Ca3Cu2Zn2As4 (No. 164) / DFT (r2SCAN) / energy above hull: 0.0 meV/atom / cohesive energy: 3.47 eV/atom / density: 5.05 g/cm³
NiSiSe3 (No. 12), T = 600 K / r2SCAN+rVV10 / median speed (heat carriers along the best direction): 2.5 km/s / median lifetime (heat carriers along the best direction): 5.5 ps
MoSI (No. 216) / DFT (r2SCAN) / mean Bader basin volume (Mo): 14.0 Å³ / mean Bader basin volume (S): 24.2 Å³ / mean Bader basin volume (I): 33.6 Å³
Eu(SeO3)Cl (No. 62) / DFT (r2SCAN) / energy of formation: -1.92 eV per atom
Pu(PO4)F (No. 62) / r2SCAN+U / magnetisation: 0.49 T
Hf2FePt9 (No. 123) / DFT (r2SCAN) / states at Fermi level with spin-orbit coupling: 0.36 per eV per atom / cohesive energy with spin-orbit coupling: 6.09 eV/atom
C20H14F2 (P21/c) / r2SCAN+rVV10 / energy above hull: 149 meV/atom / cohesive energy: 5.39 eV/atom / density: 1.48 g/cm³
Sc5Zn4In (No. 123) / DFT (r2SCAN) / largest spin moment within a sphere: 0.15 μB
Ga4B6O15 (R3) / DFT (r2SCAN) / strongest Raman line: 349 cm-1 / strongest Raman line percent of area: 19 / strongest Raman line efficiency: 14 ×10⁻⁹ per cm per sr / total Raman efficiency: 76 ×10⁻⁹ per cm per sr / mean electronic permittivity: 2.78
Ba2ZnS3(011) (No. 62) / DFT (r2SCAN) / surface energy: 0.58 J/m²
orthorhombic Ag2CrO4 / AM05 / lattice constant a: 10.041 Å / lattice constant b: 6.910 Å / lattice constant c: 5.526 Å [measured: a = 10.063, b = 7.029, c = 5.54 Å (diffraction, on the paper's own axes)]
KFe2P4 (I4/mmm) / DFT (r2SCAN) / net moment: 0.00 μB per atom